Compound; Space group; Case; experimental value; Method; Result
phosphoryl nitride; Cc; -; -; r²SCAN; magnetic moment 0.00 μB per atom
half-Heusler ZrRuSb; -; (100) face; -; r2SCAN+rVV10; work function φ 3.67 eV
TaNbO3Cl4; P1; -; -; r2SCAN+D4; magnetic moment 0.00 μB per atom
In4Te3SeCl4; Pm; -; -; r2SCAN+rVV10; magnetic moment 0.00 μB per atom
Ni2CoSi; F-43m; -; -; r²SCAN; "ρ_calc 7.98 g/cm^3; energy relative to competing phases 117 meV/atom; E_coh 4.96 eV atom⁻¹; total DOS at the Fermi energy 1.12 per eV per atom"
VO(PO4); C2/m; -; -; r2SCAN+rVV10; "ρ_calc 3.14 g/cm^3; energy relative to competing phases 44 meV/atom; E_coh 5.68 eV atom⁻¹"
Ac2NiMnO6; R-3; -; -; r2SCAN+U fit to orders; "magnon bandwidth from energy mapping 245 meV; θ_CW (fit to energies of magnetic configurations) 438 K; spin-wave stiffness constant from a fit to the energies of magnetic configurations 191 meV Å²"
TiAl3-type NbGa3; -; -; volume 15.65 Å³/atom (293 K, diffraction); WC; volume per atom 15.5 Å^3/atom